Calculated properties

[r²SCAN + spin-orbit coupling] MnGa2Al6 (P-62m): magnetic hardness parameter = 2.26, BH_max limit = 10 kJ/m³, spin-only magnetisation = 0.22 T
[r2SCAN] In2TeSe4 (I4/m): rms displacement of Se along one axis at 0 K = 4.6 pm, rms displacement of Se along one axis at 300 K = 11.9 pm, rms displacement of In along one axis at 0 K = 4.4 pm, rms displacement of In along one axis at 300 K = 12.8 pm, rms displacement of Te along one axis at 0 K = 4.2 pm, rms displacement of Te along one axis at 300 K = 11.9 pm
[r2SCAN] DyCoGa (Pnma): ⟨q_Bader⟩(Dy) = 1.41 e, ⟨q_Bader⟩(Co) = -0.73 e, ⟨q_Bader⟩(Ga) = -0.68 e
[r²SCAN+U] NiGaCrO4 (P4_122): K_0 = 214 GPa
[PBEsol] BaAg2S2 (I41/amd): mean atomic volume = 25.6 A^3/atom; vs lab value: BaAg2S2 (P-3m1): volume = 23.97 Å³/atom (diffraction)
[r2SCAN] CaB2S4 (Cccm), for T = 600 K: phonon frequency below which 50% of the heat is carried for a grain size of 100 nm = 140 cm-1, phonon frequency below which 90% of the heat is carried for a grain size of 100 nm = 297 cm-1
[Boltzmann equation in the hybrid HSE06, with O's mass set to 1] magnesium oxide (F-43m), temperature: 300, mass of: O, mass: 1.0: average κ_L at 300 K (HSE06 BTE, one element's mass modified) = 166.31 W/(m·K), lattice thermal conductivity along the most conductive direction at 300 K from the Boltzmann transport equation (HSE06, atomic mass of one element changed) = 166.31 W/(m·K), smallest principal value of the HSE06 BTE lattice thermal conductivity tensor at 300 K with the mass of one element artificially altered = 166.31 W/(m·K), phonon thermal conductivity anisotropy (highest/lowest direction) at 300 K from the Boltzmann equation in HSE06, with mass substitution on one element = 1.00, directionally averaged lattice thermal conductivity of the isotopically pure crystal at 300 K from the Boltzmann transport equation using HSE06, with an altered atomic mass for one element = 321.08 W/(m·K), average fractional linewidth Γ/ω at T = 300 K from the HSE06 phonon BTE with a fictitious mass for one atomic species = 0.20 %
[r2SCAN] AuGeP (R3m): calculated energy band gap = 0.96 eV
[HSE06] Sc3ZnS (Pm-3m): lowest zone-centre optic mode frequency (negative when imaginary) = 60.88 cm-1
[LDA] Ga2Al4P5As (Cm), +3% biaxial strain in (001), no Poisson relaxation: calculated energy band gap = 1.35 eV
[r²SCAN with HSE06 band edges] YMoB4 (Pbam), Mo vacancy defect, growth conditions giving the lowest defect formation energy (remark: further charges may be stable): formation energy with the Fermi level at midgap = 3.62 eV
[r2SCAN] YMgGaS4 (Imma), for T = 600 K: κ_L along a = 3.0 W/(m·K), lattice thermal conductivity κ_l in the b direction = 3.1 W/(m·K), κ_L along c = 2.6 W/(m·K)